When berndtite (tin disulfide) (P-3m1) is calculated with Boltzmann equation in r²SCAN+rVV10, the share of the lattice thermal conductivity that is tunnelling between modes at 300 K by the Boltzmann equation in r2SCAN is 0.75 %, the ratio of the best direction's lattice thermal conductivity to the worst's at 300 K by the Boltzmann equation in r2SCAN is 7.02, the lattice thermal conductivity in its worst direction at 300 K by the Boltzmann equation in r2SCAN is 2.30 W/(m K), the mean width of the phonons, as a share of their frequency, at 300 K by the Boltzmann equation in r2SCAN is 1.90 % and the mean lattice thermal conductivity at 300 K by the Boltzmann equation in r2SCAN is 11.51 W/(m K). As measured, SnS2 (P-3m1) has a thermal conductivity of 3.45 W/(m K) (nanostructure, 16 nm, in the basal plane, 295 K, microfabricated thermoelectric measurement platform).
We ran Boltzmann equation in r²SCAN on wolframite indium tantalate and found that its share of the lattice thermal conductivity that is tunnelling between modes at 300 K by the Boltzmann equation in r2SCAN is 2.60 %, its ratio of the best direction's lattice thermal conductivity to the worst's at 300 K by the Boltzmann equation in r2SCAN is 1.68, its lattice thermal conductivity in its worst direction at 300 K by the Boltzmann equation in r2SCAN is 9.54 W/(m K), its mean width of the phonons, as a share of their frequency, at 300 K by the Boltzmann equation in r2SCAN is 1.42 % and its mean lattice thermal conductivity in r2SCAN at 300 K is 12.76 W/(m K).
When Ge2SeS (P21/m) is calculated with Boltzmann equation in r²SCAN+rVV10, the share of the lattice thermal conductivity that is tunnelling between modes at 300 K by the Boltzmann equation in r2SCAN is 2.00 %, the ratio of the best direction's lattice thermal conductivity to the worst's at 300 K by the Boltzmann equation in r2SCAN is 6.73, the lattice thermal conductivity in its worst direction at 300 K by the Boltzmann equation in r2SCAN is 1.24 W/(m K), the mean width of the phonons, as a share of their frequency, at 300 K by the Boltzmann equation in r2SCAN is 1.30 % and the mean lattice thermal conductivity in r2SCAN with dispersion forces at 300 K is 4.26 W/(m K).
When BaGe6N8 (Imm2) is calculated with Boltzmann equation in r²SCAN, the share of the lattice thermal conductivity that is tunnelling between modes at 300 K by the Boltzmann equation in r2SCAN is 2.66 %, the mean width of the phonons, as a share of their frequency, at 300 K by the Boltzmann equation in r2SCAN is 0.95 % and the mean lattice thermal conductivity in r2SCAN at 300 K is 10.3 W/(m K).
We ran Boltzmann equation in r²SCAN on 2H-YCuO2 (P63/mmc) and found that its share of the lattice thermal conductivity that is tunnelling between modes at 300 K by the Boltzmann equation in r2SCAN is 0.60 %, its ratio of the best direction's lattice thermal conductivity to the worst's at 300 K by the Boltzmann equation in r2SCAN is 1.41, its lattice thermal conductivity in its worst direction at 300 K by the Boltzmann equation in r2SCAN is 19.79 W/(m K), its mean width of the phonons, as a share of their frequency, at 300 K by the Boltzmann equation in r2SCAN is 1.70 % and its mean lattice thermal conductivity in r2SCAN at 300 K is 22.5 W/(m K).
We ran Boltzmann equation in r²SCAN+rVV10 on MgAg2GeTe4 (Pc) and found that its share of the lattice thermal conductivity that is tunnelling between modes at 300 K by the Boltzmann equation in r2SCAN is 15.67 %, its ratio of the best direction's lattice thermal conductivity to the worst's at 300 K by the Boltzmann equation in r2SCAN is 1.27, its lattice thermal conductivity in its worst direction at 300 K by the Boltzmann equation in r2SCAN is 0.57 W/(m K), its mean width of the phonons, as a share of their frequency, at 300 K by the Boltzmann equation in r2SCAN is 4.58 % and its mean lattice thermal conductivity at 300 K by the Boltzmann equation in r2SCAN is 0.65 W/(m K).
When Ge3P4 (P-43m) is calculated with Boltzmann equation in r²SCAN, the share of the lattice thermal conductivity that is tunnelling between modes at 300 K by the Boltzmann equation in r2SCAN is 0.46 %, the ratio of the best direction's lattice thermal conductivity to the worst's at 300 K by the Boltzmann equation in r2SCAN is 1.00, the lattice thermal conductivity in its worst direction at 300 K by the Boltzmann equation in r2SCAN is 24.62 W/(m K), the mean width of the phonons, as a share of their frequency, at 300 K by the Boltzmann equation in r2SCAN is 0.28 % and the mean lattice thermal conductivity in r2SCAN at 300 K is 24.62 W/(m K).
When ZrSiO4 (I41/amd) is calculated with Boltzmann equation in r²SCAN, the share of the lattice thermal conductivity that is tunnelling between modes at 300 K by the Boltzmann equation in r2SCAN is 1.68 %, the ratio of the best direction's lattice thermal conductivity to the worst's at 300 K by the Boltzmann equation in r2SCAN is 1.20, the lattice thermal conductivity in its worst direction at 300 K by the Boltzmann equation in r2SCAN is 20.14 W/(m K), the mean width of the phonons, as a share of their frequency, at 300 K by the Boltzmann equation in r2SCAN is 0.89 %, the mean lattice thermal conductivity at 300 K by the Boltzmann equation in r2SCAN is 21.47 W/(m K) and the mean lattice thermal conductivity in r2SCAN at 300 K in grains of 20 nm is 7.41 W/(m K). In experiments on ZrSiO4 (I41/amd), the thermal conductivity is 0.05 W/(cm K), or 5 W/(m K) (zircon, ceramic).
When SnGa2O4F2 (Pnma) is calculated with Boltzmann equation in r²SCAN, the share of the lattice thermal conductivity that is tunnelling between modes at 300 K by the Boltzmann equation in r2SCAN is 8.04 %, the ratio of the best direction's lattice thermal conductivity to the worst's at 300 K by the Boltzmann equation in r2SCAN is 1.20, the lattice thermal conductivity in its worst direction at 300 K by the Boltzmann equation in r2SCAN is 5.48 W/(m K), the mean width of the phonons, as a share of their frequency, at 300 K by the Boltzmann equation in r2SCAN is 1.70 % and the mean lattice thermal conductivity in r2SCAN at 300 K is 5.88 W/(m K).
When copper diphosphide (CuP2) (P21/c) is calculated with Boltzmann equation in r²SCAN, the share of the lattice thermal conductivity that is tunnelling between modes at 300 K by the Boltzmann equation in r2SCAN is 6.09 %, the ratio of the best direction's lattice thermal conductivity to the worst's at 300 K by the Boltzmann equation in r2SCAN is 1.33, the lattice thermal conductivity in its worst direction at 300 K by the Boltzmann equation in r2SCAN is 2.52 W/(m K), the mean width of the phonons, as a share of their frequency, at 300 K by the Boltzmann equation in r2SCAN is 3.14 % and the mean lattice thermal conductivity in r2SCAN at 300 K is 2.84 W/(m K). As measured, it has a thermal conductivity of 4.66 W/(m K) (single crystal, in the basal plane, 300 K, less the electrons' part, steady-state comparative method).
When Mg3HgSe4 (P-43m) is calculated with Boltzmann equation in r²SCAN+rVV10, the share of the lattice thermal conductivity that is tunnelling between modes at 300 K by the Boltzmann equation in r2SCAN is 3.76 %, the ratio of the best direction's lattice thermal conductivity to the worst's at 300 K by the Boltzmann equation in r2SCAN is 1.00, the lattice thermal conductivity in its worst direction at 300 K by the Boltzmann equation in r2SCAN is 3.09 W/(m K), the mean width of the phonons, as a share of their frequency, at 300 K by the Boltzmann equation in r2SCAN is 1.80 % and the mean lattice thermal conductivity at 300 K by the Boltzmann equation in r2SCAN is 3.09 W/(m K).
When GaSi2As (I-42d) is calculated with Boltzmann equation in r²SCAN+rVV10, the share of the lattice thermal conductivity that is tunnelling between modes at 300 K by the Boltzmann equation in r2SCAN is 0.35 %, the ratio of the best direction's lattice thermal conductivity to the worst's at 300 K by the Boltzmann equation in r2SCAN is 1.21, the lattice thermal conductivity in its worst direction at 300 K by the Boltzmann equation in r2SCAN is 66.34 W/(m K), the mean width of the phonons, as a share of their frequency, at 300 K by the Boltzmann equation in r2SCAN is 0.23 % and the mean lattice thermal conductivity in r2SCAN with dispersion forces at 300 K is 75.7 W/(m K).
We ran Boltzmann equation in r²SCAN on AlInSrTe4 (P4/nbm) and found that its share of the lattice thermal conductivity that is tunnelling between modes at 300 K by the Boltzmann equation in r2SCAN is 5.37 %, its ratio of the best direction's lattice thermal conductivity to the worst's at 300 K by the Boltzmann equation in r2SCAN is 2.01, its lattice thermal conductivity in its worst direction at 300 K by the Boltzmann equation in r2SCAN is 1.15 W/(m K), its mean width of the phonons, as a share of their frequency, at 300 K by the Boltzmann equation in r2SCAN is 1.66 % and its mean lattice thermal conductivity in r2SCAN at 300 K is 1.53 W/(m K).
We ran Boltzmann equation in r²SCAN+rVV10 on ikunolite (Bi4S3) and found that its share of the lattice thermal conductivity that is tunnelling between modes at 300 K by the Boltzmann equation in r2SCAN is 13.00 % and its mean width of the phonons, as a share of their frequency, in r2SCAN with dispersion forces at 300 K is 4.8 %.
We ran Boltzmann equation in r²SCAN on TlAgCdTe3 (Cm) and found that its share of the lattice thermal conductivity that is tunnelling between modes at 300 K by the Boltzmann equation in r2SCAN is 4.00 % and its mean width of the phonons, as a share of their frequency, at 300 K by the Boltzmann equation in r2SCAN is 4.30 %.
We ran Boltzmann equation in r²SCAN on Ca2Ge3O8 (C2/m) and found that its share of the lattice thermal conductivity that is tunnelling between modes at 300 K by the Boltzmann equation in r2SCAN is 6.37 %, its ratio of the lattice thermal conductivity in r2SCAN at 300 K in the best direction to that in the worst is 1.67, its lattice thermal conductivity in r2SCAN at 300 K in the worst direction is 6.07 W/(m K), its mean width of the phonons, as a share of their frequency, in r2SCAN at 300 K is 2.5 % and its mean lattice thermal conductivity at 300 K by the Boltzmann equation in r2SCAN is 7.63 W/(m K).